Within r2SCAN+U, FeAlTa2O8 (P2/m) is found to have a total magnetic moment per atom of 0.00 μB/atom.
Within PBEsol, orthorhombic ordered Hg0.25Zn0.75Se0.5Te0.5 (#25) (-0.5% biaxial strain in the (001) plane) is found to have a ΔE vs. the undeformed cell of 0.356 meV atom⁻¹ and an avg. in-plane stress (+ = tension) of -0.319 GPa.
Within vdW-DF-cx, cubic Li4HI3 (#221) is found to have a mean atomic volume of 24.5 Å3/atom.
Within PBE+D3(BJ), a two-dimensional (2D) nanosheet of rhombohedral BiSbSTe2 (#160) (3 layers) is found to have a cleaving energy of 0.63 J/m2.
Within VASP (PBE, k-mesh), 3C-SiC:OV⁰ at ε = (+2, +2, −2)% is found to have a zero-phonon line (ZPL) of 0.8835 eV, a Huang–Rhys parameter S of 0.893 and a Stark dipole (z component) of -1.08 D.
orthorhombic Mn2PdPtNi4 (#25) was studied in PBEsol, where its density ρ equals 11.14 g/cm3, its average nearest-neighbor distance equals 2.508 Å, its cell parameter a equals 3.614 Å, its b equals 3.673 Å, its c lattice constant equals 7.256 Å and its mean distance between the palladium site and the 12 closest atoms equals 2.611 Å.
Experimentally, CaO (Fm-3m) has a volume of 13.92 Å³/atom (298 K, diffraction). rock-salt CaO (Fm-3m) was studied in PBEsol, where its mean atomic volume equals 13.6 Å3/atom.
rhombohedral NaRhTe2 (#166) was studied in r2SCAN, where its ΔHf equals -0.67 eV/atom.
Within r2SCAN, Sr5Ni2Sn (I4/mcm) (remark: the magnetic order is undecided) is found to have a maximum local moment m_max of 0.16 μB, a Js of 0.00 T, a Fermi-level spin polarization magnitude of 0.0 % and an energy of the lowest non-ferromagnetic order relative to the ferromagnetic state of -1 meV per magnetic atom.
Within r2SCAN, SrPd3Be2 (P6/mmm) is found to have a density ρ of 7.50 g/cm3, an energy of cohesion of 4.22 eV/atom and a D(EF) of 0.289 per eV per atom.
trigonal WGeC2 (#156) (on the lattice of WSiC2) was studied in r2SCAN+SOC, where its theoretical energy gap equals 0.00 eV.
K2Pb2Si2O9 (Cmcm) was studied in r2SCAN, where its density ρ equals 5.23 g/cm3, its decomposition energy ΔEd (compound minus competing phases) equals 67 meV atom⁻¹ and its energy of cohesion equals 4.81 eV/atom.